Calculated properties

KZnPO₄ (Pna2₁) by DFT-r2SCAN → refractive index n_a (E ∥ a) 1.558, index of refraction for b-polarized light 1.583, n (E ∥ c) 1.594
AgBi₂SbS₆ (R3) by DFT-r2SCAN → n_o 3.367, n (E ∥ c) 3.182
NaZn(CO₃)(OH) (Pc) by DFT-r2SCAN → refractive index for light polarized at θ = 81° from z and φ = 0° from x 1.546, index of refraction for b-polarized light 1.618, n (E ∥ c) 1.651
SrAs₂O₄ (C2) by DFT-r2SCAN → refractive index for light polarized at θ = 23° from z and φ = 180° from x 1.721, refractive index for light polarized at θ = 67° from z and φ = 0° from x 1.756, index of refraction for b-polarized light 1.860
MoS₂ (P-6m2) by r2SCAN and r2SCAN+rVV10 → n_o 3.772, n (E ∥ c) 2.244 [observed: MoS2 (2H molybdenite, P63/mmc): refractive index = 4.33 (at 589 nm, in the basal plane); MoS2 (molybdenite, P63/mmc): refractive index = 4.7 (at 589.3 nm)]
K₃B₆O₁₀Cl (R3m) by DFT-r2SCAN → n_o 1.568, n (E ∥ c) 1.521
BN (Fmm2) by r2SCAN and r2SCAN+rVV10 → refractive index n_a (E ∥ a) 2.110, index of refraction for b-polarized light 1.617, n (E ∥ c) 2.117 [observed: BN (P63/mmc): refractive index = 1.5364 (single crystal, at 589 nm, along c, imaging spectroscopic ellipsometry); BN (phase not stated): refractive index = 2.08 (in the basal plane, at 540-2400 GHz)]
ZrSnSi2O7 (C2) by DFT-r2SCAN → refractive index for light polarized at θ = 1° from z and φ = 0° from x 1.903, index of refraction for b-polarized light 1.984, refractive index for light polarized at θ = 89° from z and φ = 180° from x 2.042
SiSeS (Ima2) by DFT-r2SCAN → refractive index n_a (E ∥ a) 2.316, index of refraction for b-polarized light 1.928, n (E ∥ c) 1.972
PtP₂S₆ (C2) by DFT-r2SCAN → refractive index for light polarized at θ = 1° from z and φ = 0° from x 2.285, refractive index for light polarized at θ = 89° from z and φ = 180° from x 3.158, index of refraction for b-polarized light 3.173
Cu₂Ga₂Se₃S (C2) by DFT-r2SCAN → refractive index for light polarized at θ = 69° from z and φ = 180° from x 2.971, index of refraction for b-polarized light 2.978, refractive index for light polarized at θ = 21° from z and φ = 0° from x 3.007
SiTe (Cmc21) by DFT-r2SCAN → refractive index n_a (E ∥ a) 3.458, index of refraction for b-polarized light 2.995, n (E ∥ c) 3.333
NH₄NaPO₃F·H₂O (Pc) by DFT-r2SCAN → refractive index for light polarized at θ = 86° from z and φ = 0° from x 1.469, index of refraction for b-polarized light 1.471, refractive index for light polarized at θ = 4° from z and φ = 180° from x 1.497
ordered Mg₀.₅Cd₀.₅O (Cm) by DFT-r2SCAN → refractive index for light polarized at θ = 56° from z and φ = 0° from x 1.973, refractive index for light polarized at θ = 34° from z and φ = 180° from x 1.984, index of refraction for b-polarized light 1.984